First-principles data

compound & symmetry & system & functional & remark & result & expt. \\
\hline
beta-RuTa & - & - & AM05+SOC & - & DOS within ~0.2 eV of EF 1.524 states/eV per atom; avg. Fermi velocity vF 3.376 10⁵ m/s & - \\
VPd3Pt2 & Cmmm & - & r2SCAN meta-GGA & - & unscreened free-carrier plasma energy ħω_p 4.57 eV; lowest bare plasma energy over all polarisations 3.61 eV; plasmonic quality factor −ε1/ε2 at 633 nm 0.30; absorptance averaged over the solar spectrum in the opaque limit 30 %; visible light transmission (VLT) through a 10 nm film 13 %; width of the energy range where the principal components of Re ε differ in sign 0.00 eV & - \\
CuSrSeF & P4/nmm, tetragonal & - & r2SCAN meta-GGA & - & cell volume per atom 18.1 Å^3/atom & volume 18.25 Å³/atom (diffraction) \\
Ni2Ge3O8 & P2_1/c, monoclinic & - & r2SCAN+U & - & density 5.37 g/cm³; energy above the lowest-energy combination of other phases 124 meV atom⁻¹ & - \\
Pd4Hf3P3 & Pnma, orthorhombic & (101) slab, outermost layer Pd (out of PdP), subsurface Hf, Pd, P (out of PdP) and PdP & r2SCAN meta-GGA & - & outward relaxation of surface Pd atoms relative to the slab center -0.35 angstrom & - \\
PbCsPSe4 & Pnma, orthorhombic & - & r2SCAN+rVV10 shifted to the HSE06 gap & - & refractive index in the long-wavelength limit 2.50; high-frequency dielectric constant ε∞ 6.27; index of refraction n for 589 nm light 2.72; static electronic birefringence 0.104; Δn(589 nm) 0.177; energy at which direct absorption first reaches 1 per micrometre 2.62 eV & - \\
WCo5PtAl & Amm2 & - & GGA-PBEsol & - & DOS within ~0.2 eV of EF 1.179 states/eV per atom; DOS spin polarization near EF -16.76 %; largest local magnetic moment (spin contribution) 0.713 Bohr magnetons; MAE per atom (> 0 for easy axis) 0.116 meV atom⁻¹; volumetric magnetocrystalline anisotropy Kmc (positive for easy axis, negative for easy plane) 1.586 MJ/m³; mL (most magnetic element) 0.028 Bohr magnetons & - \\
CdTi2Se4 & Fd-3m & double counting: fixed, bands: r2scan, kelvin: 600 & r2SCAN+DMFT at 600 K with a fixed double counting & - & magnetic-ion character at the poorer band edge in DMFT, set to 0 if gapless or if a wide band determines the gap 0.00 % & - \\
HfSeS & P3m1, trigonal & - & r2SCAN+D4 & - & E_exf 13.5 meV Å⁻² & - \\
RbCdCO3F & P-6c2, hexagonal & - & r2SCAN meta-GGA & - & longitudinal piezoelectric e constant maximised over direction 0.02 C/m²; highest longitudinal piezoelectric charge constant d 0.5 pC/N; maximum shear piezoelectric coefficient d 1.0 pC/N; magnitude of the hydrostatic piezoelectric coefficient dh 0.0 pC/N; largest longitudinal piezoelectric voltage constant 7.9 mV m/N; largest electromechanical coupling k_t² 0.0 % & - \\
NiV3P4 & Pm, monoclinic & - & r2SCAN meta-GGA & - & net magnetization 0.099 T; spin polarization ratio at the Fermi level -28 % & - \\
Pt2Ta3N & P4_132, cubic & - & r2SCAN meta-GGA & - & N(EF) with SOC 0.51 per eV per atom; cohesive energy with SOC 7.16 eV/atom & - \\
RaHfB2O6 & R-3c, rhombohedral & - & HSE06 hybrid DFT & - & calculated band gap 6.06 eV & - \\
Rb2S(110) on a ZrSe3(001) substrate & - & - & r2SCAN+rVV10 & - & work of separation 0.37 J/m2; shortest distance across the interface 3.48 angstrom; interface dipole Δ -1.20 eV & - \\
Ni2MgGe2 & I4/mmm, tetragonal & - & r2SCAN meta-GGA & - & principal EFG component Vzz at the Mg site -0.21 ×10²¹ V/m²; Mg quadrupolar asymmetry parameter ηQ 0.00; abs(CQ) for Mg 0.990 MHz; highest NQR transition frequency for Mg 0.297 MHz; principal EFG component Vzz at the Ni site 0.43 ×10²¹ V/m²; Ni quadrupolar asymmetry parameter ηQ 0.00 & - \\
ULa3K4Te8 & R-3m, rhombohedral & - & r2SCAN+rVV10 & - & energy above the convex hull 0.0 meV atom⁻¹; cohesive energy per atom 4.27 eV/atom; density 4.99 g/cm³; E_form (SOC) -1.606 eV/atom & - \\
Ge2Sb2Te5(0001) on a ferroelectric orthorhombic ZrO2(100) substrate & - & - & r2SCAN+rVV10 & - & work of separation 0.35 J/m2; shortest distance across the interface 3.17 angstrom; interface dipole Δ -0.41 eV & - \\
Al4Au3CuY2 & P-4m2, tetragonal & - & r2SCAN meta-GGA & - & wavelength of the reflectance dip 400 nm; reflectance at the dip minimum 37 % & - \\
AlNi2Sc & P6_3/mmc, hexagonal & - & MACE-MPA-0 (machine-learned potential) & - & bulk modulus 116 GPa & - \\
C9H9NNaO7PS & P-1, triclinic & - & r2SCAN+rVV10 & - & principal EFG component Vzz at the N site -6.40 ×10²¹ V/m²; N quadrupolar asymmetry parameter ηQ 0.20; abs(CQ) for N 3.16 MHz; highest NQR transition frequency for N 2.53 MHz; principal EFG component Vzz at the S site -23.1 ×10²¹ V/m²; S quadrupolar asymmetry parameter ηQ 0.79 & - \\
AlB2-type YB2 & - & at a temperature of 300 K & r2SCAN meta-GGA & metallic, and in good metals electrons carry most of the heat; the lattice part leaves out scattering by electrons, so may be too high & carrier thermal conductivity at 300 K according to the Wiedemann–Franz law 50 W m⁻¹ K⁻¹; phonon thermal conductivity along the a axis 40 W m⁻¹ K⁻¹; κL along b 40 W m⁻¹ K⁻¹; κph ∥ c 66 W m⁻¹ K⁻¹ & - \\
EuBiW2O9 & Pnma & - & r2SCAN+D4 & - & cell volume per atom 14.0 Å^3/atom & volume 13.99 Å³/atom (293 K, diffraction) \\
CrPd2Se4 & P4_122, tetragonal & - & r2SCAN meta-GGA & - & N(EF) 0.38 per eV per atom & - \\
GdNi2Ir3 & P6/mmm & - & r2SCAN meta-GGA & - & absolute value of the spin moment μS at the Gd site (SOC included) 7.01 Bohr magnetons; total spin mag. moment incl. SO coupling 6.83 μB per formula unit & - \\